With r2SCAN meta-GGA, we obtain for CaBiF5 (P21/c) a hole mass (at 3° from c) of 2.6 m_e, a hole mass (along b) of 4.0 m_e and a hole mass (at 3° from the normal to the bc plane) of 9.3 m_e.
Calculations on Mg3HgS4 (Pmn21) (at 300 K) with r2SCAN meta-GGA yield a lattice thermal conductivity of 4.1 W/(m K), an isotopically pure lattice thermal conductivity of 4.2 W/(m K), a lattice thermal conductivity in 100 nm grains of 2.4 W/(m K), a lattice thermal diffusivity of 2.6 mm²/s, an isochoric heat capacity of 1.58 MJ/(m³ K) and a heat capacity weighted anharmonic linewidth percent of frequency of 1.8.
With HSE06 hybrid DFT, we obtain for interstitial Cu in amorphous WO3 (mean over sites) (remark: this method missed its lab check; a learned potential made the glass; only 3 of 6 sites gave a value) a vertical level above valence band (charge +3 to +2) of 2.18 eV and a vertical level below conduction band (charge +3 to +2) of 1.59 eV.
With G0W0@r2SCAN, we obtain for CaS3O9 (C2) a least direct gap by G0W0 from r2SCAN of 6.72 eV and an excess of the least direct gap over the band gap by G0W0 from r2SCAN of 0.08 eV.
With r2SCAN+rVV10, we obtain for BaMg2P2 (P-3m1) (evaluated at temperature T = 600 K) a lattice thermal conductivity of 3.3 W/(m K), an isotopically pure lattice thermal conductivity of 3.3 W/(m K), a lattice thermal conductivity in 100 nm grains of 2.3 W/(m K), a lattice thermal diffusivity of 2.0 mm²/s, an isochoric heat capacity of 1.62 MJ/(m³ K) and a heat capacity weighted anharmonic linewidth percent of frequency of 2.7.
Calculations on RbCePdTe3 (P21/m) with r2SCAN+rVV10 yield a sizes of spin moments (with spin-orbit coupling, Ce) of 0.31 μB.
With r2SCAN+rVV10, we obtain for C5H22B11NSn (P-1) a volume of 9 Å³ per atom. In experiments on it, the volume is 9.29 Å³/atom (150 K, diffraction).
Calculations on NaLiCeSe3 (P21/m) with r2SCAN+rVV10 yield an energy above hull of 47 meV/atom, a cohesive energy of 4.15 eV/atom and a density of 4.63 g/cm³.
With r2SCAN+rVV10, we obtain for PtInTe4 (C2/m) an energy of formation of -0.3 eV per atom.
Calculations on Mg5Ir6Sn (Cmmm) with r2SCAN meta-GGA yield a permittivity at 633 nm (ε1) of -0.20 and a permittivity at 633 nm (ε2) of 13.
With r2SCAN meta-GGA, we obtain for Ti6O (Cmmm) a permittivity at 633 nm (ε1) of 4.3 and a permittivity at 633 nm (ε2) of 30.
With r2SCAN+U, we obtain for SrNi2F6 (P-31m) an energy above hull of 14 meV/atom and a density of 4.24 g/cm³.
With r2SCAN meta-GGA, we obtain for SnB4S7 (Pmn21) (remark: signs depend on the cell's orientation) a Pockels coefficient (r33) of 3.99 pm/V, a Pockels coefficient (r13) of -0.67 pm/V, a Pockels coefficient (r23) of -0.60 pm/V, a Pockels coefficient (r51) of -0.29 pm/V and a Pockels coefficient (r42) of 0.17 pm/V.
Calculations on TiTaNb2C4 (P2/m) with r2SCAN meta-GGA yield a states at the Fermi level of 0.34 per eV per atom.
Calculations on Ta5W4Rh (P4/mmm) with r2SCAN meta-GGA yield a shear modulus of 80.9 GPa, a Young's modulus of 220 GPa, a Poisson ratio of 0.36, a density of 17.4 g/cm³, a hydrostatic bulk modulus of 258 GPa and a universal anisotropy index of 0.22.
With r2SCAN meta-GGA, we obtain for Fe5NiSi2 (P-4m2) a mean Bader basin volume (Fe) of 10.5 Å³, a mean Bader basin volume (Ni) of 11.3 Å³ and a mean Bader basin volume (Si) of 12.3 Å³.
Calculations on La3Fe2Al3 (C2/m) with r2SCAN meta-GGA yield a plasma frequency of 2.24 eV, a rms Fermi velocity of 2.82 ×10⁵ m/s, a resistivity times mean free path of 30.8 ×10⁻¹⁶ Ω m², a lowest plasma frequency of 2.10 eV, a highest plasma frequency of 2.42 eV and a resistivity times mean free path along best axis of 26.7 ×10⁻¹⁶ Ω m².
With r2SCAN meta-GGA, we obtain for Ba5Al5Pb (P-6m2) an interband ε2 (0.5 eV) of 16, an interband ε2 (0.75 eV) of 18, an interband ε2 (1 eV) of 29, an interband ε2 (1.25 eV) of 26, an interband ε2 (1.5 eV) of 19 and an interband ε2 (2 eV) of 19.
With r2SCAN meta-GGA, we obtain for W3Co20B6 (Fm-3m) a states at the Fermi level of 0.78 per eV per atom.
Calculations on C10H20Cl2N4Pd (P21/c) with r2SCAN+rVV10 yield a mean electron mass of 40.00 electron masses.
With r2SCANh, we obtain for RbInSe (Cmcm) (under uniaxial strain of +1% in the [010] direction) a theoretical smallest direct gap of 0.574 eV.
Calculations on Ga3P2Sb (P-4m2) with HSE06 hybrid DFT yield a theoretical band gap of 1.1 eV. Experiment gives Ga3P2Sb (alloy, F-43m) a band gap of 1.65 eV (film).
With r2SCAN+rVV10, we obtain for the neutral v_Ag defect in Ag2HgGeTe3Se (Cm) (Ag-rich regime) a defect formation energy of 0.2 eV.
Calculations on Li4MnGeO6 (C2) with r2SCAN+U yield an electron density of states mass of 6.8 m_e, an effective density of conduction states at 300 K of 4.4e+20 per cm³, a distance to the next conduction band of its spin of 0.06 eV, a hole mass of 3.5 m_e, a hole density of states mass of 3.7 m_e and an effective density of valence states at 300 K of 1.8e+20 per cm³.
With r2SCAN meta-GGA, we obtain for ZrTaW2C4 (C2/m) (at p = 3 GPa) a density of states within about 0.2 eV of the Fermi level of 0.214 states/eV per atom.
With r2SCAN meta-GGA, we obtain for ZrSnO4 (Cmmm) a bulk over shear modulus of 2.13, a longitudinal sound speed of 7.49 km/s, a transverse sound speed of 4.02 km/s, a mean sound speed of 4.49 km/s, a Debye temperature of 576 K and a minimum lattice thermal conductivity of 1.6 W/(m K).
Calculations on CuSi2 (Fm-3m) with r2SCAN meta-GGA yield an energy of formation of 0.3 eV per atom.
Calculations on BiNbO5 (P2) with r2SCAN+rVV10 yield a theoretical band gap of 1.1 eV.
With r2SCAN meta-GGA, we obtain for Ba2Cd3In (Cm) a volume of 32 Å³ per atom.
Calculations on MgV6O15 (P1) with HSE06 hybrid DFT yield a theoretical band gap of 0.0 eV.
With rVV10, we obtain for CdSn2I6 (C2/m) a theoretical smallest direct gap of 1.827 eV.
Calculations on boron subphosphide (R-3m) with r2SCAN meta-GGA yield a gap slope with pressure of 7.2 meV/GPa, a theoretical gap slope with log volume of -1.48 eV, a theoretical least direct gap slope with log volume of -0.26 eV and a hydrostatic bulk modulus of 207 GPa. Experiment gives it a bulk modulus of 192 GPa (rhombohedral, alpha-boron related, powder, 300 K, synchrotron X-ray diffraction in diamond anvil cell).